Calculated properties

When ErAu4 (space group I4/m) is calculated with r²SCAN (remark: 4f levels left out), the energy above the convex hull is 0.0 meV/atom, the Fermi-level density of states is 0.28 per eV per atom, the bare linear specific-heat coefficient γb is 3.30 mJ/(mol K²), the crystal density is 16.92 g/cc and the formation enthalpy with spin-orbit coupling is -0.650 eV atom⁻¹. We ran r²SCAN on Au2 Ga1 Sr5 (space group I4/mcm) and found that its energy above the convex hull is 12 meV/atom, its cohesive energy per atom is 2.89 eV atom⁻¹, its Fermi-level density of states is 0.62 per eV per atom, its bare linear specific-heat coefficient γb is 11.76 mJ/(mol K²), its crystal density is 5.50 g/cc and its formation enthalpy with spin-orbit coupling is -0.563 eV atom⁻¹. We ran r²SCAN on Au1 Ca1 Ga3 (space group Cmcm) and found that its energy above the convex hull is 0.0 meV/atom, its cohesive energy per atom is 3.37 eV atom⁻¹, its Fermi-level density of states is 0.31 per eV per atom, its bare linear specific-heat coefficient γb is 3.65 mJ/(mol K²), its crystal density is 7.49 g/cc and its formation enthalpy with spin-orbit coupling is -0.575 eV atom⁻¹. When Ag2 Cl6 Mn1 Na1 (space group P1) is calculated with r2SCAN+U, the energy above the convex hull is 21 meV/atom, the Fermi-level density of states is 0.19 per eV per atom, the bare linear specific-heat coefficient γb is 4.6 mJ/(mol K²) and the crystal density is 3.60 g/cc. When inverse Heusler Mn2NiIn is calculated with r²SCAN, the energy above the convex hull is 70 meV/atom, the cohesive energy per atom is 3.48 eV atom⁻¹, the Fermi-level density of states is 0.46 per eV per atom, the bare linear specific-heat coefficient γb is 4.36 mJ/(mol K²) and the crystal density is 7.90 g/cc. We ran r²SCAN on Fe5Pt6Ga (space group Immm) and found that its energy above the convex hull is 8 meV/atom, its cohesive energy per atom is 5.42 eV atom⁻¹, its Fermi-level density of states is 0.46 per eV per atom, its bare linear specific-heat coefficient γb is 13.1 mJ/(mol K²), its crystal density is 14.97 g/cc and its formation enthalpy with spin-orbit coupling is -0.377 eV atom⁻¹. We ran r²SCAN on Ni2 U1 (space group P6_3/mmc) and found that its energy above the convex hull is 30 meV/atom, its Fermi-level density of states is 0.96 per eV per atom, its bare linear specific-heat coefficient γb is 6.78 mJ/(mol K²), its crystal density is 13.78 g/cc and its formation enthalpy with spin-orbit coupling is -0.273 eV atom⁻¹. Experimentally, it has a Sommerfeld coefficient of 84.9 mJ/(mol K²) (hexagonal Laves, low-temperature specific heat), a density of 13.46 g/cm³ (C14) and a formation enthalpy of -113.7 kJ/mol, or -0.3927 eV/atom (295 K, solution calorimetry in liquid aluminium). We ran r²SCAN on Al4 Mg1 (space group Immm) and found that its energy above the convex hull is 32 meV/atom, its cohesive energy per atom is 3.19 eV atom⁻¹, its Fermi-level density of states is 0.38 per eV per atom, its bare linear specific-heat coefficient γb is 4.50 mJ/(mol K²) and its crystal density is 2.57 g/cc. We ran r²SCAN on La4Pd12Al (space group Im-3m) and found that its energy above the convex hull is 0.0 meV/atom, its cohesive energy per atom is 4.91 eV atom⁻¹, its Fermi-level density of states is 0.22 per eV per atom, its bare linear specific-heat coefficient γb is 8.8 mJ/(mol K²) and its crystal density is 9.72 g/cc. When Cr3 S8 Ta1 (space group R-3m) is calculated with r²SCAN, the energy above the convex hull is 87 meV/atom, the cohesive energy per atom is 4.39 eV atom⁻¹, the Fermi-level density of states is 0.53 per eV per atom, the bare linear specific-heat coefficient γb is 15.0 mJ/(mol K²), the crystal density is 4.34 g/cc and the formation enthalpy with spin-orbit coupling is -0.888 eV atom⁻¹. We ran r²SCAN on Cu1 Ni5 Ti4 (space group P4/mmm) and found that its energy above the convex hull is 79 meV/atom, its cohesive energy per atom is 4.90 eV atom⁻¹, its Fermi-level density of states is 0.78 per eV per atom, its bare linear specific-heat coefficient γb is 18.4 mJ/(mol K²) and its crystal density is 7.11 g/cc. We ran r²SCAN on La3 Pd4 Si2 (space group C2/m) and found that its energy above the convex hull is 42 meV/atom, its cohesive energy per atom is 5.08 eV atom⁻¹, its Fermi-level density of states is 0.76 per eV per atom, its bare linear specific-heat coefficient γb is 16.20 mJ/(mol K²) and its crystal density is 7.53 g/cc.